crystal & space group & system & method & atomic volume [Å³/atom] & experiment \\
\hline
AgHg2GaSe4 & I-42m & - & r2SCAN+rVV10 & 26.7 & - \\
Zr5Sn & P-62m & - & r2SCAN & 22.9 & - \\
BiZnCoO5 & P21/c & - & r2SCAN+U & 13.6 & - \\
AgIn2GaSn & P4/nmm & - & r2SCAN & 23.2 & - \\
Te2SeSO8 & Cm & uniaxial [100] strain of -2.4% & MACE-MPA-0 (machine-learned potential) & 16.1 & - \\
MnZn2Ge & P4/mmm & - & r2SCAN & 14.6 & - \\
V3Cr5 & P4/mmm & - & r2SCAN & 11.9 & - \\
Y2ZrMoO8 & I-4 & - & r2SCAN & 12.5 & - \\
AgSbS & C2/m & - & HSE06 & 25.6 & - \\
Y8Pd2Ag & C2/m & - & r2SCAN & 27.3 & - \\
ordered MgS0.6Se0.2Te0.2 & Imm2 & - & vdW-DF-cx & 25.4 & - \\
Ge6H14O5 & C2 & at a pressure of 3 GPa & CHGNet 0.3.0+D3(BJ) (machine-learned potential) & 10.0 & - \\
CoMnBO5 & P6_3mc & - & r2SCAN+U & 9.3 & - \\
Nb4SiC2 & Cmcm & - & r2SCAN & 13.6 & - \\
Y2RePt3Si4 & P-4m2 & (001) in-plane biaxial strain of +4.5% & HSE06 & 17.8 & - \\
CdSc2S4 & Fd-3m & - & r2SCAN & 22.3 & - \\
ordered Ta0.5Nb0.5WMo4 & P-1 & - & HSE06 & 15.8 & - \\
K2PtPuO6 & Fm-3m & - & r2SCAN & 13.5 & - \\
Ga5P4Sb & R3m & at 1.5 GPa & PBEsol & 21.3 & - \\
orthorhombic Ta3N5 & - & - & HSE06+D3 & 12.5 & volume 12.73 Å³/atom (diffraction) \\
TiMoS2Te2 & P3m1 & - & vdW-DF-cx & 22.1 & - \\
AgZnBi & C2/m & - & PBEsol & 21.8 & - \\
ScCo5Ga7 & Imm2 & - & r2SCAN & 13.6 & - \\
Ba4GaSbO8 & Cmmm & - & r2SCAN & 15.8 & - \\
Y8Pt3AsTe4 & R-3m & - & r2SCAN+rVV10 & 26.8 & - \\
W2Ir3Co3 & P-6m2 & +1.5% biaxial strain in the (11-20) plane & PBEsol & 13.2 & - \\
AuSbTe2 & R-3m & - & r2SCAN+rVV10 & 26.9 & - \\
PdAg & Fddd & - & HSE06 & 16.2 & - \\
Nb2IrB2 & P4/mbm & - & r2SCAN & 12.0 & - \\
In4GaN2Sb3 & R3m & - & HSE12s & 24.9 & - \\
idealized high-cristobalite GaPO4 & - & - & r2SCAN & 18.7 & GaPO4 (P3121): volume 12.74 Å³/atom (293 K, diffraction) \\
Ba3SiO & C2/m & - & r2SCAN+rVV10 & 36.0 & - \\